{"formula": "CsMnSe2", "sg": "C2/c", "xc": "r2SCAN+rVV10", "shear modulus [GPa]": 7.2, "Young's modulus [GPa]": 18.8, "Poisson ratio": 0.30, "density [g/cm³]": 4.46, "hydrostatic bulk modulus [GPa]": 15.1, "universal anisotropy index": 1.4}
{"formula": "BaZrO3", "sg": "Imma, orthorhombic", "xc": "DFT-r2SCAN", "shear modulus [GPa]": 95, "Young's modulus [GPa]": 237, "experiment": "BaZrO3 (Pm-3m): shear modulus = 97.2 GPa (polycrystal, 96% dense, 298 K), Young's modulus = 240.5 GPa (polycrystal, 96% dense, 298 K)"}
{"formula": "CuAl5S8", "sg": "F-43m", "xc": "DFT-r2SCAN", "shear modulus [GPa]": 51, "Young's modulus [GPa]": 130}
{"formula": "Mn2FeWO6", "sg": "P1", "xc": "r2SCAN+U", "shear modulus [GPa]": 52.8, "Young's modulus [GPa]": 142, "Poisson ratio": 0.34, "density [g/cm³]": 6.53, "hydrostatic bulk modulus [GPa]": 144, "universal anisotropy index": 0.33}
{"formula": "TiZnBi", "sg": "I4/mmm, tetragonal", "xc": "DFT-r2SCAN", "shear modulus [GPa]": 42.0, "Young's modulus [GPa]": 105, "Poisson ratio": 0.25, "density [g/cm³]": 8.73, "hydrostatic bulk modulus [GPa]": 71.3, "universal anisotropy index": 0.18}
{"formula": "Bi4Ta18O13", "sg": "P4/mmm", "xc": "DFT-r2SCAN", "shear modulus [GPa]": 91, "Young's modulus [GPa]": 231}
{"formula": "TiReO4", "sg": "I41md, tetragonal", "xc": "DFT-r2SCAN", "shear modulus [GPa]": 113, "Young's modulus [GPa]": 296}
{"formula": "MgRh2Ga", "sg": "P4/mmm, tetragonal", "xc": "DFT-r2SCAN", "shear modulus [GPa]": 89.9, "Young's modulus [GPa]": 228, "Poisson ratio": 0.27, "density [g/cm³]": 8.86, "hydrostatic bulk modulus [GPa]": 162, "universal anisotropy index": 0.05}
{"formula": "Ca4MgF10", "sg": "I4/m, tetragonal", "xc": "DFT-r2SCAN", "shear modulus [GPa]": 26.8, "Young's modulus [GPa]": 73.4, "Poisson ratio": 0.37, "density [g/cm³]": 3.26, "hydrostatic bulk modulus [GPa]": 93.9, "universal anisotropy index": 5.8}
{"formula": "Ta4PtSi", "sg": "P4/mcc, tetragonal", "xc": "DFT-r2SCAN", "shear modulus [GPa]": 103, "Young's modulus [GPa]": 269, "Poisson ratio": 0.31, "density [g/cm³]": 15.6, "hydrostatic bulk modulus [GPa]": 233, "universal anisotropy index": 0.40}
{"formula": "C1b MnNiSb", "xc": "DFT-r2SCAN", "shear modulus [GPa]": 56.2, "Young's modulus [GPa]": 144, "Poisson ratio": 0.28, "density [g/cm³]": 7.65, "hydrostatic bulk modulus [GPa]": 111, "universal anisotropy index": 0.04, "experiment": "density = 7530 kg/m³, or 7.53 g/cm³ (C1_b half-Heusler)"}
{"formula": "PrCuGe2", "sg": "Cmcm, orthorhombic", "xc": "DFT-r2SCAN", "shear modulus [GPa]": 46, "Young's modulus [GPa]": 119}
{"formula": "KCeO2", "sg": "R-3m", "xc": "r2SCAN+U", "shear modulus [GPa]": 40.8, "Young's modulus [GPa]": 103, "Poisson ratio": 0.27, "density [g/cm³]": 4.87, "hydrostatic bulk modulus [GPa]": 70.4, "universal anisotropy index": 0.68}
{"formula": "La4PdIn12", "sg": "Im-3m", "xc": "DFT-r2SCAN", "shear modulus [GPa]": 39.4, "Young's modulus [GPa]": 97.4, "Poisson ratio": 0.24, "density [g/cm³]": 7.67, "hydrostatic bulk modulus [GPa]": 61.9, "universal anisotropy index": 0.01}
{"formula": "HfZn2Ge2", "sg": "Cmcm", "xc": "DFT-r2SCAN", "shear modulus [GPa]": 44.4, "Young's modulus [GPa]": 118, "Poisson ratio": 0.32, "density [g/cm³]": 9.25, "hydrostatic bulk modulus [GPa]": 110, "universal anisotropy index": 1.2}
{"formula": "Mn5Fe5Si6", "sg": "Amm2, orthorhombic", "xc": "DFT-r2SCAN", "shear modulus [GPa]": 81}
{"formula": "BaAuBi", "sg": "P63/mmc, hexagonal", "xc": "r2SCAN+rVV10", "shear modulus [GPa]": 26.0, "Young's modulus [GPa]": 65.7, "Poisson ratio": 0.27, "density [g/cm³]": 9.33, "hydrostatic bulk modulus [GPa]": 43.0, "universal anisotropy index": 0.38}
{"formula": "SrMg4Ge3", "sg": "P4/mmm, tetragonal", "xc": "DFT-r2SCAN", "shear modulus [GPa]": 43.1, "Young's modulus [GPa]": 102, "Poisson ratio": 0.18, "density [g/cm³]": 3.70, "hydrostatic bulk modulus [GPa]": 53.5, "universal anisotropy index": 0.08}
{"formula": "Fe5CoB2", "sg": "Amm2", "xc": "DFT-r2SCAN", "shear modulus [GPa]": 126, "Young's modulus [GPa]": 315}
{"formula": "MoP4O12", "sg": "P-1", "xc": "r2SCAN+U", "shear modulus [GPa]": 30.9, "Young's modulus [GPa]": 71.1, "Poisson ratio": 0.15, "density [g/cm³]": 3.10, "hydrostatic bulk modulus [GPa]": 30.3, "universal anisotropy index": 2.7, "experiment": "MoP4O12 (phase not stated): density = 3.28 g/cm³ (powder, 273 K)"}
{"formula": "BaSr4S5", "sg": "Immm, orthorhombic", "xc": "r2SCAN+rVV10", "shear modulus [GPa]": 33.5, "Young's modulus [GPa]": 82.8, "Poisson ratio": 0.24, "density [g/cm³]": 3.80, "hydrostatic bulk modulus [GPa]": 52.4, "universal anisotropy index": 0.65}
{"formula": "Tl6Si2O7", "sg": "P-3, trigonal", "xc": "DFT-r2SCAN", "shear modulus [GPa]": 12.6, "Young's modulus [GPa]": 31.4, "Poisson ratio": 0.25, "density [g/cm³]": 7.12, "hydrostatic bulk modulus [GPa]": 20.4, "universal anisotropy index": 0.18}
{"formula": "SrPt2GeSi", "sg": "P4/nmm, tetragonal", "xc": "DFT-r2SCAN", "shear modulus [GPa]": 38.2, "Young's modulus [GPa]": 104, "Poisson ratio": 0.36, "density [g/cm³]": 10.1, "hydrostatic bulk modulus [GPa]": 122, "universal anisotropy index": 0.97}
{"formula": "Sc2Ni4P3", "sg": "P-62m", "xc": "DFT-r2SCAN", "shear modulus [GPa]": 89.2, "Young's modulus [GPa]": 228, "Poisson ratio": 0.28, "density [g/cm³]": 5.95, "hydrostatic bulk modulus [GPa]": 172, "universal anisotropy index": 0.01}